Calculated properties

gallium antimonide by GGA-PBE => cell volume per atom 30.0 Å³/atom
monoclinic Cd4AsSe2Cl in Pm by r²SCAN+rVV10 => cell volume per atom 28.6 Å³/atom
L12 LiAl3 by SevenNet-0 (machine-learned potential) => cell volume per atom 16.3 Å³/atom
tetragonal Ti3Ru2Al in P4/mmm by PET-OMat-S (machine-learned potential) => cell volume per atom 15.1 Å³/atom
6H-SiC in P63mc, +1.6% uniaxial strain along [0001] by MEAM (force field) => cell volume per atom 10.5 Å³/atom [experiment: unstrained SiC (6-layer polytype, P63mc): volume = 10.36 Å³/atom (diffraction)]
TiWC in R3m by GGA-PBE => cell volume per atom 12.8 Å³/atom
Tc2Al2Si in P-3m1 by r2SCAN meta-GGA => cell volume per atom 15.8 Å³/atom
MgAl6P6Te in P63 by r2SCAN meta-GGA => cell volume per atom 22.1 Å³/atom
tetragonal ordered In0.5Al0.5P in P-4m2, +1.6% axial strain in the [110] direction by GGA-PBE => cell volume per atom 23.5 Å³/atom
MgAu3Ga2 in P-3m1 by GGA-PBE => cell volume per atom 17.9 Å³/atom
tetragonal LiMgHg5 in P4/mmm by GGA-PBEsol => cell volume per atom 21.9 Å³/atom
tetragonal CaPbSe2 in P4/mmm by PET-OMAD-S (machine-learned potential) => cell volume per atom 27.1 Å³/atom
Tl2HgBr4 in Pbam by r²SCAN+rVV10 => cell volume per atom 32.9 Å³/atom
L12 YIn3 by PET-OMat-S (machine-learned potential) => cell volume per atom 25.3 Å³/atom [experiment: volume = 24.33 Å³/atom (diffraction)]
tetragonal LaAg2GaS4 in I-42m by HSE06 hybrid DFT => cell volume per atom 21.8 Å³/atom
AgCuF5 in P-1 by HSE06 hybrid DFT => cell volume per atom 13.7 Å³/atom